Computed values

We ran LDA on LuRh2 [No. 227] (in the LuNi2 lattice) and found that its density of states within about 0.2 eV of the Fermi level is 0.420 states/eV per atom.

When Sn3S2Se4 [P3m1] is calculated with PBE+D3, the theoretical band gap is 0.64 eV.

We ran r²SCAN+rVV10 on Hg3SeTe2 [No. 9] and found that its density is 7.91 g/cm³, its energy above competing phases is 13 meV/atom, its cohesive energy is 1.84 eV/atom and its states at Fermi level is 0.01 per eV per atom.

We ran r2SCAN on Ca8Si17O36F12 [P2] and found that its volume is 12.9 Å³/atom.

We ran r2SCAN on AlLiZn2 [No. 59] and found that its energy of formation is -0.16 eV/atom.

We ran r²SCAN+rVV10 on Mn2O4Rb3 [No. 5] and found that its density is 4.26 g/cm³, its energy above competing phases is 69 meV/atom and its cohesive energy is 4.07 eV/atom.

When LiTaO2F2 [Cmmm] is calculated with r2SCAN, the energy of formation is -3.17 eV/atom.

When B4BeNi4 [No. 71] is calculated with r2SCAN, the density is 6.62 g/cm³, the cohesive energy is 5.45 eV/atom and the states at Fermi level is 0.221 per eV per atom.

We ran diffusion Monte Carlo on cohesion (with LDA's fixed nodes, against r²SCAN+rVV10) on ClCsF2 [No. 140] and found that its correction by diffusion Monte Carlo to the cohesive energy is -0.17 eV per atom.

We ran PBEsol on CsNaS [No. 129] (P = 1.5 GPa) and found that its lowest optical phonon at the zone centre (negative if imaginary) is 59.31 cm⁻¹, its mean lattice thermal conductivity at 300 K is 1.925 W/(m K), its lattice thermal conductivity across the c axis at 300 K is 2.096 W/(m K), its lattice thermal conductivity along the c axis at 300 K is 1.583 W/(m K) and its mean lattice thermal conductivity at 300 K with a single isotope of each element is 1.926 W/(m K).

We ran PBE on GaN2Y [No. 115] and found that its volume is 14.9 Å³/atom.

We ran r²SCAN+rVV10 on NaAlS2 [Pna21] and found that its volume is 22.2 Å³/atom.

When KLiS [P4/nmm] is calculated with PET-OMAD-S (machine-learned potential), the elastic constant C44 is 16.11 GPa, the highest zone-centre vibration of the computed cell is 403.9 cm⁻¹, the Poisson's ratio (Hill average) is 0.242, the longitudinal speed of sound in a polycrystal is 5.079 km/s, the transverse speed of sound in a polycrystal is 2.964 km/s and the elastic Debye temperature is 354.9 K.

When FeLi4O5 [No. 87] is calculated with r2SCAN, the density is 3.33 g/cm³ and the cohesive energy is 4.18 eV/atom.

When MgO6OsSr2 [No. 87] is calculated with HSE06, the net moment is 0.00 μB/atom.

When BiS2Ta [No. 164] is calculated with r²SCAN+rVV10, the density is 8.58 g/cm³, the energy above competing phases is 80 meV/atom, the cohesive energy is 5.13 eV/atom and the states at Fermi level is 0.52 per eV per atom.

We ran PET-MAD-S 1.6 (machine-learned potential) on CaPd [Pm-3m] (on the lattice of CaCd) and found that its longitudinal speed of sound in a polycrystal is 2.707 km/s, its transverse speed of sound in a polycrystal is 1.635 km/s and its elastic Debye temperature is 177.9 K.

We ran HSE06 on alpha-PbO2-type calcium chloride and found that its theoretical least direct gap is 7.17 eV. In the lab, CaCl2 (Pnnm) shows a band gap of 10.5 eV (single crystal, XPS and quantum yield).

We ran PBEsol+D3(BJ) on antifluorite lithium telluride (P = 4.5 GPa) and found that its volume is 18.8 Å³/atom. Experimentally, Li2Te (Fm-3m) at ambient pressure has a volume of 22.93 Å³/atom (diffraction).

We ran r²SCAN+U on CrF6KNa2 [No. 99] and found that its density is 3.02 g/cm³ and its energy above competing phases is 181 meV/atom.

We ran PBE on RbO3Br [R3m] (on the lattice of CsO3Br) and found that its lowest optical phonon at the zone centre (negative if imaginary) is 46.90 cm⁻¹.

When LaRhSi [No. 198] is calculated with r2SCAN, the density is 6.86 g/cm³, the energy above competing phases is -35 meV/atom, the cohesive energy is 5.73 eV/atom and the states at Fermi level is 0.31 per eV per atom.

When MnNaO3 [No. 148] is calculated with r²SCAN+U, the density is 3.74 g/cm³, the energy above competing phases is 161 meV/atom and the states at Fermi level is 0.46 per eV per atom.

We ran DD-r²SCANH with spin-orbit coupling on LiAgTe2F10 [P-1] and found that its theoretical band gap is 7.97 eV.

When C2SiTi [No. 115] is calculated with PBE, the hole mass (harmonic mean over directions) is 0.777 m_e, the shear modulus (Hill average) is 78.71 GPa, the Young's modulus (Hill average) is 207.0 GPa, the elastic constant C11 is 361.2 GPa and the elastic constant C12 is 54.78 GPa.

We ran PET-OMat-S (machine-learned potential) on ordered AlAs0.25P0.75 [No. 215] and found that its volume is 21.5 Å³/atom.

We ran PBE+D3(BJ) on an aluminum dopant on a tin site in Se4SnTa [No. 164] (1 in every 4 substituted) and found that its lattice constant a is 3.602 Å, its lattice constant c is 12.10 Å, its mean distance from the doped site to its 6 nearest neighbours is 2.549 Å and its change in volume per atom is -2.469 %.

When Cu3LiMg2 [No. 65] is calculated with r2SCAN, the theoretical band gap is 0.00 eV.

When sodium thioantimonate (Na3SbS4) [No. 121] is calculated with r2SCAN, the density is 2.31 g/cm³ and the cohesive energy is 3.10 eV/atom.

We ran VASP (PBE, half hole) on H2N–Si(O)–NH–Si(NH)–NH2 dimers at −1% strain and found that its O 1s shift is -1.04 eV and its Si 2p shift of the right atom is 1.43 eV.

We ran PET-MAD-S 1.6+D3(BJ) (machine-learned potential) on zinc-blende AlP [F-43m] (+2.25% shear strain between [001] and [110]) and found that its energy relative to the unstrained cell is 2.138 meV/atom and its shear stress is 1.474 GPa.

We ran r²SCAN+D4 on Au3ITe [No. 160] and found that its volume is 31.9 Å³/atom.